First-principles data

At the DFT-r2SCAN level, Ba2Sr2Zn3Si5 [P-6m2] shows an energy above hull of 34 meV/atom, a cohesive energy of 3.43 eV/atom, a states at Fermi level of 0.29 per eV per atom, an unenhanced Sommerfeld coefficient of 8.2 mJ/(mol K²) and a density of 4.35 g/cm³.
In the lab, Fe3Al2Si3O12 (Ia-3d) shows a heat capacity of 343.2 J/(mol K) (298.15 K, evaluated compilation). According to a learned potential, harmonic, at constant volume, on a structure that the potential relaxed and DFT didn't, almandine (Fe₃Al₂Si₃O₁₂) (element: Fe) has a harmonic heat capacity at 298 K by a learned potential of 330 J/(mol K).
In experiments on Ba1 C1 O3 (Pnma), the standard entropy is 112.1 J/(mol K) (298 K). According to DFT-r2SCAN, orthorhombic Ba1 C1 O3 [Pmmn] has a vibrational entropy (50 K) of 12.5 J/(mol K), a vibrational entropy (100 K) of 38.0 J/(mol K), a vibrational entropy (200 K) of 80.0 J/(mol K), a vibrational entropy (298 K) of 110.5 J/(mol K), a vibrational entropy (600 K) of 176.0 J/(mol K) and a vibrational entropy (1000 K) of 232.5 J/(mol K).
According to r²SCAN+rVV10, RuPdSb6 [C2/m] has an energy above hull of 0.0 meV/atom, a cohesive energy of 3.77 eV/atom, a states at Fermi level of 0.014 per eV per atom, an unenhanced Sommerfeld coefficient of 0.24 mJ/(mol K²), a density of 7.67 g/cm³ and a formation energy with spin-orbit coupling of -0.273 eV/atom.
At the PBEsol+DMFT level, tetragonal Fe1 Ir2 Pd1 Ti2 Tl2 [P4̄m2] (using the Ti₂FeIr₂PdAl₂ cell parameters) shows an electronic heat capacity coefficient γ of 17.440 mJ/(mol K²).
At the DFT-r2SCAN level, tetragonal Sc1 Zn2 Zr1 [P4/mmm] shows an energy above hull of 7 meV/atom, a cohesive energy of 3.52 eV/atom, a states at Fermi level of 0.61 per eV per atom, an unenhanced Sommerfeld coefficient of 5.80 mJ/(mol K²) and a density of 6.03 g/cm³.
At the DFT-r2SCAN level, monoclinic Bi1 Pd5 [C2/m] shows an energy above hull of 0.0 meV/atom, a cohesive energy of 3.99 eV/atom, a states at Fermi level of 0.44 per eV per atom, an unenhanced Sommerfeld coefficient of 6.30 mJ/(mol K²), a density of 12.52 g/cm³ and a formation energy with spin-orbit coupling of -0.154 eV/atom.
According to DFT-r2SCAN, trigonal Ga1 La1 Pd1 Pt1 [P3̄m1] has an energy above hull of 49 meV/atom, a cohesive energy of 5.12 eV/atom, a states at Fermi level of 0.46 per eV per atom, an unenhanced Sommerfeld coefficient of 4.32 mJ/(mol K²), a density of 10.23 g/cm³ and a formation energy with spin-orbit coupling of -0.963 eV/atom.